When Al11Mn4 (P-1) is measured, the volume is 14.45 Å³/atom (diffraction). low-temperature Al11Mn4 was studied in GGA-PBEsol, where its mean atomic volume equals 13.7 Å^3/atom.

Within r²SCAN, LaP2Rh5Sb in P4/mmm, No. 123 is found to have an interband ε2 averaged over 800–2500 nm of 32.

lead diselenide (PbSe2) in Pa-3, No. 205 was studied in r²SCAN (remark: without LO-TO splitting), where its highest-frequency Γ mode without LO–TO splitting equals 270 cm-1.

Within r2SCAN+rVV10, O2SnTh2 in I4/mmm, No. 139 (partner: Al(111), face: (0 0 1)) is found to have a Wad on Al(111) (r²SCAN+rVV10) of 2.66 J m-2 and a wetting ratio with the aluminum (111) surface calculated using r2SCAN with the rVV10 van der Waals correction of 1.22.

MgCuAl in I4mm (on the lattice of MgZnAl) was studied in HSE12s, where its theoretical band gap equals 0.00 eV.

Within r2SCAN+rVV10, beta-cuprous tetrachloroaluminate (at 300 K) is found to have a frequency below which phonons contribute 50% of κL of 25 cm-1 and a frequency below which phonons contribute 90% of κL of 47 cm-1.

C3Cr2Dy2 in C2/m, No. 12 was studied in r²SCAN, where its Dy 5d projected DOS at the Fermi level (states/eV per Dy atom) equals 0.31, its Cr 3d projected DOS at the Fermi level (states/eV per Cr atom) equals 0.93 and its C 2p projected DOS at the Fermi level (states/eV per C atom) equals 0.082.

Within r2SCAN+U+rVV10, FePdBr6 in C2/m is found to have a theoretical min. direct gap of 0.41 eV.

Co3Ni4Pd in C2/m, No. 12 was studied in r²SCAN, where its logarithmic volume derivative of the magnetic moment equals 0.44 and its bulk modulus equals 204 GPa.

MnO8V3 in C2, No. 5 was studied in r2SCAN+U, where its Pugh ratio (K/G) equals 0.43, its speed of longitudinal sound waves equals 2.80 km/s, its shear wave velocity equals 2.11 km/s, its average sound velocity equals 2.26 km/s, its characteristic Debye temperature Θ equals 237 K and its κph,min equals 0.48 W/mK.

Within r2SCAN with spin–orbit coupling, electrons as charge carriers in Bi4I2Ru in I4/m, No. 87 (remark: The undoped crystal's own electrons and holes change the coefficient by 10 μV/K or more up to 10¹⁸ per cm³ at 600 K and up to 10¹⁹ at 900 K, and the second set's often at heavier doping and lower temperature too. Those values hang on the gap, and on giving electrons and holes the same relaxation time. r2SCAN usually makes a gap too narrow. HSE06 gives these bands a gap of 0.83 eV) is found to have a highest power factor normalised by the relaxation time at 300 K of 9.0 ×10¹⁰ W/(m K² s), a highest power factor normalised by the relaxation time at 600 K of 20 ×10¹⁰ W/(m K² s) and a highest power factor normalised by the relaxation time at 900 K of 28 ×10¹⁰ W/(m K² s).

Within r2SCAN+rVV10, KP2Si3 in C2/m, No. 12 is found to have a theoretical min. direct gap of 1.32 eV.

AgS in P63/mmc, No. 194 was studied in r²SCAN, where its width of the hyperbolic frequency range equals 0.83 eV and its interband ε2 averaged over 800–2500 nm equals 2.3.

Within HSE, Se4TeZr in C2/m, No. 12 is found to have a theoretical energy band gap of an isolated layer of 1.42 eV.

Sb2ScTi3 in I4mm, No. 107 was studied in r²SCAN, where its density of states at the Fermi level equals 0.58 per eV per atom.

InS5Sc7 in Cmcm, No. 63 was studied in r²SCAN, where its shear modulus G equals 51.2 GPa, its Young's modulus E equals 130 GPa, its ν equals 0.27, its theoretical density equals 3.93 g cm⁻³, its bulk modulus equals 94.8 GPa and its universal anisotropy equals 0.42.

In experiments on NaFeO2 (Pna21), the volume is 13.60 Å³/atom (diffraction). γ-sodium ferrite was studied in r2SCAN+U, where its mean atomic volume equals 13.9 Å^3/atom.

glassy AlZrON (32.6 at.% Al, 8.7 at.% Zr, 44.1 at.% O and 14.7 at.% N) was studied in r2SCAN+rVV10 (remark: a learned potential made the glass), where its isochoric specific heat capacity from harmonic phonons at 500 K equals 0.815 kJ/(kg K) and its isochoric specific heat capacity from harmonic phonons at 600 K equals 0.855 kJ/(kg K).

Within r²SCAN, La2NiPt3In2 in P3m1 is found to have an elastic tensor component C11 of 152 GPa, an elastic tensor component C12 of 85.9 GPa, an elastic tensor component C13 of 49.7 GPa, an elastic tensor component C33 of 88.0 GPa, an elastic tensor component C44 of 30.7 GPa and an elastic tensor component C14 of 4.5 GPa.

The (10-13) surface of Bi4MgTe7 in P-3m1 was studied in r2SCAN+rVV10, where its surface energy equals 0.45 J m-2.

TaV3CN in Imm2 was studied in PET-OMAD-S (machine-learned potential), where its lowest zone-center optical phonon frequency (negative if imaginary) equals 121.4 cm-1.

Br6CdCrTl in P312, No. 149 was studied in GGA-PBEsol, where its harmonic mean of the directional hole effective masses equals 4.394 m0, its maximum spin magnetic moment on a single atom equals 2.877 μ_B, its magnetocrystalline anisotropy energy E_MCA (positive favors an easy axis) equals -0.004 meV atom⁻¹, its magnetocrystalline anisotropy energy per unit volume (positive values favor an easy axis) equals -0.021 MJ/m³ and its orbital moment m_orb of the most strongly magnetic element equals 0.016 μ_B.

Within r²SCAN, Au5Cu4Mn in P4/mmm, No. 123 is found to have a colour parameter L* of 84, a CIE 1976 a* coordinate of 2, a CIELAB b* (+ yellow, − blue) of 10 and a C* value in CIELAB color space of 10.

alpha-ZnC2O4·2H2O was studied in r2SCAN+rVV10, where its average on-site harmonic force constant for zinc equals 157 N/m, its average on-site harmonic force constant for hydrogen equals 265 N/m, its average on-site harmonic force constant for carbon equals 881 N/m and its average on-site harmonic force constant for oxygen equals 482 N/m.

BaMoO3(100) grown on KAs(001) was studied in r2SCAN+rVV10, where its smallest cross-interface atomic separation equals 2.56 angstrom and its interfacial dipole energy equals 2.43 eV.

P-type carriers in CdO2Zn in Pmn21, No. 31 was studied in r2SCAN with spin–orbit coupling (remark: The undoped crystal's own electrons and holes change the coefficient by 10 μV/K or more up to 10¹⁹ per cm³ at 600 K and up to 10²⁰ at 900 K, and the second set's often at heavier doping and lower temperature too. Those values, of which some even have their sign reversed, hang on the gap, and on giving electrons and holes the same relaxation time. r2SCAN usually makes a gap too narrow. HSE06 gives these bands a gap of 1.47 eV), where its highest power factor normalised by the relaxation time at 300 K equals 17 ×10¹⁰ W/(m K² s), its highest power factor normalised by the relaxation time at 600 K equals 44 ×10¹⁰ W/(m K² s) and its highest power factor normalised by the relaxation time at 900 K equals 66 ×10¹⁰ W/(m K² s).

Electrons in β-FeP4 in C2/c was studied in r2SCAN with spin–orbit coupling (remark: The undoped crystal's own electrons and holes change the coefficient by 10 μV/K or more up to 10¹⁸ per cm³ at 900 K, and the second set's often at heavier doping and lower temperature too. Those values hang on the gap, and on giving electrons and holes the same relaxation time. r2SCAN usually makes a gap too narrow), where its Seebeck coefficient (1e+18 cm⁻³ doping, 600 K) equals -721 uV/K, its Seebeck coefficient (1e+19 cm⁻³ doping, 600 K) equals -524 uV/K, its Seebeck coefficient (1e+20 cm⁻³ doping, 600 K) equals -329 uV/K and its Seebeck coefficient (1e+21 cm⁻³ doping, 600 K) equals -154 uV/K.

Within r2SCAN with HSE06's shift, glassy Sb-Se-Te (35 at.% Se and 23 at.% Te, balance Sb) (remark: a learned potential made the glass) is found to have an optical constant n at 1550 nm of 4.183.

Within TASK, Ba4Si2N4Br2ICl in P1 is found to have a theoretical minimum direct band gap of 4.073 eV.

Within r²SCAN, TiNiAs2 in Pnma is found to have an interband ε2 at 0.5 eV of 65, an interband ε2 at 0.75 eV of 41, an interband ε2 at 1 eV of 29, an interband ε2 at 1.25 eV of 25, an interband ε2 at 1.5 eV of 25 and an interband ε2 at 2 eV of 19.

Within r²SCAN, Ho2InNi(110) in P4/mmm, No. 123 (no spin) is found to have a vacuum work function of 3.44 eV.

Within r²SCAN, MgHfZn2 in P3 is found to have a theoretical band gap of 0.00 eV.